Values from experiment

SrF2 (cubic, Fm-3m, 12 atoms per cell) was studied experimentally, and its volume of the unit cell equals 194.3 Å³.
As measured, Pu2O3 (P-3m1, Z = 1, diffraction) is found to have a volume of the unit cell of 75.5 Å³.
As measured, CoPH4C5NO3 (P21/c, Z = 4, 173 K, diffraction) is found to have a volume of the unit cell of 659.3 Å³.
As measured, C6H6O4N2S (P21, Z = 2, 273 K, diffraction) is found to have a volume of the unit cell of 409.9 Å³.
As measured, Cs4BaP6O18 (P31c, 58 atoms per cell, diffraction) is found to have a volume of the unit cell of 1053 Å³.
As measured, Fe4P2O9 (P21/c, Z = 4, diffraction) is found to have a volume of the unit cell of 673.7 Å³.
Ca2Co2O5 (Pbcm, Z = 8, 300 K, diffraction) was studied experimentally, and its volume of the unit cell equals 864.8 Å³.
As measured, C3H7O2N (P212121, 52 atoms per cell, 100 K, diffraction) is found to have a volume of the unit cell of 423.5 Å³.
As measured, H13C5NO (P212121, 80 atoms per cell, 100 K, diffraction) is found to have a volume of the unit cell of 640.9 Å³.
HgPd (P4/mmm, 2 atoms per cell, diffraction) was studied experimentally, and its volume of the unit cell equals 33.9 Å³.
CsGdHgSe3 (Cmcm, 24 atoms per cell, 153 K, diffraction) was studied experimentally, and its volume of the unit cell equals 734 Å³.
As measured, NdClO (P4/nmm, Z = 2, powder X-ray diffraction) is found to have a volume of the unit cell of 108.9 Å³.